Computed values

- Li3MnV(P2O7)2 in P1: r2SCAN+U computed Eg 1.72 eV
- Rb3KI4 in Cmmm, -3% biaxial strain in the (001) plane: GGA-PBEsol volume 45.5 Å³/atom
- luzonite-type InGa3P4 in P-43m, P-on-Ga antisite: HSE (+1/+2) CTL above the VBM 1.09 eV, (+1/+2) CTL below the CBM 0.96 eV, (0/+1) CTL above the VBM 1.21 eV, (0/+1) CTL below the CBM 0.84 eV, (-1/0) CTL above the VBM 1.81 eV, (-1/0) CTL below the CBM 0.24 eV
- CdGa4Sb4Se in R3m: r²SCAN ion-clamped dielectric constant (r²SCAN) 12.62
- amorphous Fe81B13Si6: r²SCAN (remark: a learned potential made the glass) density (d) 7.235 g/cc, ⟨CN⟩ 12.284, mean nearest-neighbour bond distance 2.511 Å, formation energy 0.017 eV/atom
- FePd in R-3m: GGA-PBEsol DOS near EF (about ±0.2 eV) 0.885 states/eV per atom, average band velocity magnitude at EF 3.731 10⁵ m/s, spin polarization P close to the Fermi level -68.80 %, max. atomic spin moment ms 2.909 μ_B, ΔE relative to the CsCl-type structure -60.45 meV per atom [lab value: FePd (P4/mmm): ordered moment 3.01 μB (powder, for Fe, neutron diffraction at room temperature)]
- BaSrFe4O8 in Imm2: r2SCAN+U Vzz at the Ba nucleus -12.9 ×10²¹ V/m², quadrupole asymmetry parameter for barium 0.07, Ba quadrupolar coupling magnitude 73.6 MHz, frequency of the uppermost Ba NQR line 36.8 MHz, Vzz at the Sr nucleus 4.77 ×10²¹ V/m², quadrupole asymmetry parameter for strontium 0.72
- Sr3BiO6 in R-3, uniaxial strain ε = -1% along [0001]: r²SCAN computed Eg 0.00 eV
- NaLuP2S6 in P-1: r²SCAN valence-band hole effective mass at an angle of 39° to the reciprocal axis c* 1.3 m₀, hole eff. mass (42° from a) 1.9 m₀, hole effective mass at 23° from the normal to the ac plane 6.9 m₀
- NaTl2NpCl6 in C2/m: r2SCAN+rVV10 E_hull 35 meV per atom, cohesive energy Ec 3.76 eV/atom, theoretical density 4.98 g/cc, formation energy E_f calculated with spin–orbit coupling (SOC) -1.832 eV/atom
- CaSnBr4 in C2/m: LDA lowest zone-center optical phonon frequency (negative if imaginary) 31.73 cm-1
- Y3TaPt12 in P4/mmm: r²SCAN CIE L* 82, a* (CIELAB colour) -1, b* value -2, chroma C* 2
- KNaYCl5 in C2/c: r2SCAN+rVV10 hole mass 8° off [10−1] 1.3 m₀, hole mass along the b-axis 11 m₀, hole mass 17° off [101] 11 m₀
- Pb3CdSnS5 in R3m, -1% uniaxial strain along [0001]: r²SCAN strain energy 0.465 meV per atom, uniaxial stress (tension positive) -0.593 GPa
- Ti3Nb3Pt2 in R32: r²SCAN per-atom electron population of the occupied Ti(3d) states 2.9, EF-referenced center of mass of the occupied Ti 3d partial DOS -1.56 eV, per-atom electron population of the occupied Nb(4d) states 4.4, EF-referenced center of mass of the occupied Nb 4d partial DOS -2.02 eV, per-atom electron population of the occupied Pt(5d) states 8.7, EF-referenced center of mass of the occupied Pt 5d partial DOS -4.29 eV
- NaThON in R-3m: HSE computed Eg (direct) 3.26 eV, computed fundamental gap including spin–orbit effects 2.27 eV, computed smallest direct gap including spin–orbit coupling (SOC) 3.20 eV